formula & space group & system & method & remark & result & lab value \\
\hline
VGa & Cmcm & +0.75% biaxial strain in the (001) plane & CHGNet 0.3.0 (machine-learned potential) & - & lowest optical phonon at the zone centre (negative if imaginary) 54.79 cm⁻¹ & - \\
monoclinic CuP$_2$ & P2$_1$/c & - & r2SCAN & without LO-TO splitting & highest zone-center phonon frequency 491 cm-1 & CuP2 (monoclinic, P21/c): highest zone-centre phonon 496 cm⁻¹ (film, 300 K, Raman) \\
triclinic MoBa$_2$O$_5$ & P1 & - & r2SCAN & - & mean electron effective mass 6.90 m_e & - \\
monoclinic ZnAg$_2$GeS$_4$ & Pc & - & HSE06 & - & net magnetic moment 0.00 μB/atom & - \\
orthorhombic Al$_4$Sb$_2$Te$_2$Se & Cmc2$_1$ & - & r2SCAN+rVV10 & - & formation energy -0.46 eV/atom & - \\
monoclinic Au$_2$Mg$_2$Cs$_2$SeS$_3$ & Cm & - & PBEsol & - & transverse speed of sound in a polycrystal 1.358 km/s; elastic Debye temperature 151.0 K & - \\
monoclinic NiRb$_3$O$_3$ & P2$_1$/c & temperature: 300 & Boltzmann equation in r2SCAN+U & - & mean width of the phonons, as a share of their frequency, at 300 K by the Boltzmann equation in r2SCAN+U 8.10 % & - \\
trigonal GaSnTlF$_6$ & P3 & - & HSE06 & - & computed smallest direct gap 5.493 eV & - \\
FeCo3 & Fm-3m & - & r2SCAN & - & bulk modulus 204 GPa & - \\
Ta4Nb3Zn & P4/mmm & - & r2SCAN & - & mean Bader charge (Ta) 0.09 e; mean Bader charge (Nb) 0.12 e; mean Bader charge (Zn) -0.70 e & - \\
hexagonal In$_3$CuSc$_8$ & P6$_3$mc & - & r2SCAN & - & nearest neighbours (Sc–Cu) 2.60 Å; nearest neighbours (Sc–In) 2.92 Å; nearest neighbours (Sc–Sc) 3.13 Å & - \\
CsKB2Br8 & P-3 & - & r2SCAN+rVV10 & - & quadrupole coupling size (K) 0.556 MHz; highest NQR line (K) 0.278 MHz; field gradient Vzz (B) -0.125 ×10²¹ V/m²; field gradient's asymmetry (B) 0.00; quadrupole coupling size (B) 0.123 MHz; highest NQR line (B) 0.061 MHz & - \\
orthorhombic K$_2$P$_2$S$_6$ & Immm & hole transport & r2SCAN with spin–orbit coupling & - & Seebeck coefficient at 600 K (doping 1e+18 per cm³) 685 μV/K; Seebeck coefficient at 600 K (doping 1e+19 per cm³) 487 μV/K; Seebeck coefficient at 600 K (doping 1e+20 per cm³) 289 μV/K; Seebeck coefficient at 600 K (doping 1e+21 per cm³) 103 μV/K & - \\
ScIn3S6 & R3 & - & r2SCAN & - & computed band gap 1.89 eV & - \\
monoclinic Mn$_6$N & C2/m & - & r2SCAN & - & net magnetic moment 0.00 μB/atom & - \\
Ca4Nb2O9 & P21/c & - & r2SCAN with HSE06 band edges & only lower bounds & p type limit above valence band 2.03 eV; n type limit below conduction band 0.18 eV & - \\
Ca2Rh2As & C2/c & - & r2SCAN & - & colour CIELAB (L*) 76; colour CIELAB (a*) 1; colour CIELAB (b*) 5; colour CIELAB (C*) 5 & - \\
tetragonal AcOBr & P4/nmm & T/K = 300 & r2SCAN & - & lattice thermal conductivity within one 100 nm grain (a) 5.2 W/(m K); lattice thermal conductivity within one 100 nm grain (b) 5.2 W/(m K); lattice thermal conductivity within one 100 nm grain (c) 1.2 W/(m K) & - \\
tetragonal CaKRbH$_4$ & I4mm & - & LDA & - & bulk modulus 26 GPa & - \\
rhombohedral MnBO$_3$ & R$\bar{3}$c & lattice fixed to that of YbBO$_3$ & r2SCAN & - & largest spin moment on one atom 4.141 μB & - \\
orthorhombic ordered Rb$_{0.5}$Li$_{0.5}$O & Cmme & - & r2SCAN & - & density 3.77 g/cm³; cohesive energy 3.32 eV/atom & - \\
Fe3Sb(PO4)4 & Pm & - & r2SCAN+U & - & bulk modulus 46 GPa & - \\
tetragonal SnAg$_2$CaS$_4$ & P$\bar{4}$2m & - & r2SCAN & - & volume 25.8 Å³/atom & - \\
tetragonal CuMnTi$_4$ & P4/mmm & - & r2SCAN+SOC & - & density of states within about 0.4 eV of the Fermi level 1.258 states/eV per atom & - \\
orthorhombic Y$_2$B$_4$C & Immm & - & r2SCAN & - & nearest neighbours (B–C) 1.49 Å; nearest neighbours (B–B) 1.76 Å; nearest neighbours (Y–C) 2.41 Å & - \\
D022 Pd$_3$Ta & - & Sc atom occupying a Ta lattice site, 11.1% Sc substitution & r2SCAN & - & lattice constant a 3.905 Å; lattice constant c 7.996 Å; mean distance from the doped site to its 12 nearest neighbours 2.820 Å; change in volume per atom 0.417 % & - \\
monoclinic TaSrF$_7$ & P2$_1$/m & Ti atom occupying a Ta lattice site, defect formation energy minimized over growth conditions & r2SCAN with HSE06 band edges & - & formation energy with Fermi level in mid gap -0.04 eV & - \\
rhombohedral ordered ZnSe$_{0.5}$S$_{0.5}$ & R3m & Zn-site vacancy, 3a position with (x, y, z) = (0, 0, 0.49) & r2SCAN with HSE06 band edges & - & unpaired electrons (charge -1) 1; unpaired electrons (charge -2) 0.00 & - \\
monoclinic MgAg$_2$F$_8$(011) slab & P2$_1$/c & F-terminated, with F (out of AgF), Ag (out of AgF), F and F beneath, from the bulk band edges & HSE06 & - & surface ionization energy 11.12 eV & - \\
rhombohedral Ni$_3$MnZrSc & R3m & - & r2SCAN & - & resistivity times mean free path along worst axis 14.2 ×10⁻¹⁶ Ω m²; spin polarisation of current 17 % & - \\
V8O & P42/mnm & - & r2SCAN & - & free path beyond which half of the heat is carried at 300 K by the Boltzmann equation in r2SCAN 58.9 nm; share of the heat-carrying phonons' scattering that is by four-phonon collisions at 300 K by the Boltzmann equation in r2SCAN 4.8 % & - \\
trigonal Y$_3$AsTe$_2$ & P$\bar{3}$m1 & under biaxial strain of -0.75% in the (0001) plane & PBEsol & - & lowest optical phonon at the zone centre (negative if imaginary) 85.53 cm⁻¹ & - \\